At the r2SCAN+rVV10 level, BeHgSe2 [I-42d, no. 122] shows an average volume per atom of 22 A^3/atom.
According to r²SCAN, MnAgOSe [P4/nmm, no. 129] has a ρ × λ (worst axis) of 938 ×10⁻¹⁶ Ω m².
At the r²SCAN level, AlMg11Y [C2/m, no. 12] shows an average volume per atom of 23 A^3/atom.
At the r²SCAN level, Al2Au10Sr [Fmmm, no. 69] shows an average volume per atom of 19 A^3/atom.
At the r²SCAN level, InAc5As4(010) [Cmcm, no. 63] (remark: on the Ac side of (010), next to Ac and In) shows an EFS(H2 dissociation, adjacent fragments, r²SCAN) of -0.10 eV.
According to r2SCAN and r2SCAN+rVV10, Cs5SiP3 [Pnma, no. 62] has a high-frequency dielectric constant of 5.55, an ionic part of the relative permittivity of 5.90, an index of refraction (n) of 2.36, a birefringence Δn of 0.309, a normal-incidence reflectivity from ε∞ of 0.163 and an electronic dipole polarizability of 46.3 Å³ per formula unit.
According to r2SCAN+U, CoCs2O3 [Cmce, no. 64] has an occupation n_5p per Cs atom of 5.9, an occupied Cs 5p band center relative to the valence band maximum of -7.34 eV, an occupation n_3d per Co atom of 6.8, an occupied Co 3d band center relative to the valence band maximum of -4.70 eV, an occupation n_2p per O atom of 5.1 and an occupied O 2p band center relative to the valence band maximum of -1.87 eV.
At the r²SCAN level, ZrCa2F8 [I-42m, no. 121] shows an electron effective mass m* of 11.00 m0.
At the r²SCAN level, Sr2YOsO6 [P21/c] shows a Sr root mean square displacement (1D RMSD) at 0 K of 0.042 Å, an Y root mean square displacement (1D RMSD) at 0 K of 0.033 Å, an Os root mean square displacement (1D RMSD) at 0 K of 0.025 Å and an O root mean square displacement (1D RMSD) at 0 K of 0.059 Å.
At the r2SCANh level, Sr3SiO [Imma, no. 74] ((100) plane strained biaxially by +1%, remaining dimensions unchanged) shows a computed minimum direct energy gap of 0.780 eV. Experimentally, unstrained Sr3SiO (Pnma) has a band gap of 0.84 eV (powder, diffuse reflectance).
At the r2SCAN+U level, Ag5Cu3F12 [P-62m] shows an average Bader volume per Ag atom of 16.8 Å^3, an average Bader volume per Cu atom of 8.9 Å^3 and an average Bader volume per F atom of 12.2 Å^3.
At the r²SCAN level, AlIn6Mg12 [R-3, no. 148] shows a computed Eg of 0.0 eV.